PBEsol+D3(BJ) gives a neutral Na interstitial in Cs2NaTlF6 [Fm-3m] (40-atom cell) a calculated ε(lowest unoccupied) − ε(highest occupied) of 0.000 eV. r2SCAN+rVV10 gives BaCaSi2N4 [P21/c] a magnetic moment of 0.00 μB per atom. HSE06 gives a random alloy of GeSSe (Se fraction 0.5) [Pnma, No. 62] a calculated band gap in the presence of spin-orbit coupling of 1.50 eV and a calculated band-gap bowing of 0.05 eV. Experimentally, undoped GeS0.5Se0.5 (alloy, Pnma) has a band gap of 1.38 eV (polarised absorption and photoreflectance). r2SCAN predicts that Ba2La2Se5 [Cmce] has a r2SCAN E_g w/o SOC of 1.76 eV.